Calculated properties

1. CaB2O4-I: r²SCAN highest lattice vibrational frequency 1604 cm^-1, average phonon frequency 591 cm^-1, Debye temperature ΘD based on the mean phonon frequency ⟨ω⟩ 1133 K, width of the widest forbidden frequency range between phonon bands 71 cm^-1, zero-point energy 109.8 meV/atom, constant-volume specific heat (Cv, 298 K) 0.821 kJ/(kg K)
2. Mo57W43 metallic glass: r²SCAN (remark: a learned potential made the glass; some cells are partly ordered) Kubo-Greenwood resistivity at 300 K 114 μΩ·cm
3. CoFeCaB2 (I-4m2): r²SCAN atomic volume 12.7 Å³ per atom
4. α-Al2O3, germanium-on-aluminum substitution paired with a titanium-on-aluminum substitution: HSE (remark: shallow levels aren't counted) upper limit of the stable charge-state range 2 e, most negative thermodynamically stable charge state -4 e
5. Ni3GeSe4 (I-42m), neutral selenium self-interstitial, 32-atom simulation cell, with respect to the elemental phases: LDA (remark: doubtful: it includes the strain energy of another functional's geometry) E_form 0.67 eV
6. SrPdGa4 (Pmma): r²SCAN plasma frequency ωp 4.60 eV, rms band velocity at the Fermi level 7.80 ×10⁵ m/s, ρλ 19.0 ×10⁻¹⁶ Ω m², lowest Drude plasma frequency 4.24 eV, maximum plasma frequency 4.83 eV, ρλ product along the best axis 17.8 ×10⁻¹⁶ Ω m²
7. H3SBr (R3m): PET-OMat-S+D3(BJ) (machine-learned potential) lowest optical-branch frequency at the BZ center (negative for an imaginary mode) 118.7 cm^-1
8. ULi4F8 (Pnma): r2SCAN+U atomic volume 10.8 Å³ per atom
9. ZnGa3ON3 (P3m1), temperature: 300, grain: 20: Boltzmann equation in r2SCAN orientation-averaged phonon thermal conductivity at 300 K from r²SCAN Boltzmann transport calculations 78.38 W/mK, minimum principal component of κph(300 K) from the BTE at the r²SCAN level 59.92 W/mK, κL anisotropy (max/min) at 300 K from the r²SCAN phonon BTE 1.46, average frequency-normalised phonon linewidth at 300 K (Boltzmann transport, r2SCAN) 0.55 %, relative coherence contribution to the lattice thermal conductivity at 300 K (BTE, r2SCAN) 0.12 %, direction-averaged κL (r2SCAN, 300 K, 20 nm grains) 11.5 W/mK
10. AlSiCN (P3m1), biaxial ε∥ = -3%, (11-20) plane: HSE calculated Eg 4.17 eV
11. GaPd3La2Si4 (P-4m2): r²SCAN CIELAB lightness 76, color coordinate a* -3, CIELAB b* 2, C*ab 3
12. CdBa2As2 (Cmc2_1): OFR2 atomic volume 31.7 Å³ per atom; vs experiment: volume = 32.18 Å³/atom (150 K, diffraction)
13. GaCoSr (P4/nmm): HSE calculated Eg 0.00 eV
14. Ca2PN3 (Cmce): r²SCAN energy above the hull (EAH) 0.0 meV/atom, cohesive energy 4.98 eV atom⁻¹, volumetric mass density 3.38 g/cc
15. CoSc3 (Immm): r²SCAN main component Vzz of the EFG tensor at Co -6.00 ×10²¹ V/m², Co quadrupolar asymmetry parameter ηQ 0.40, magnitude of the Co quadrupole coupling constant 61.0 MHz, position of the highest-frequency peak in the cobalt NQR spectrum 12.8 MHz
16. Mg4GaSn (P4/mmm): r²SCAN N(EF) with SOC 0.36 per eV per atom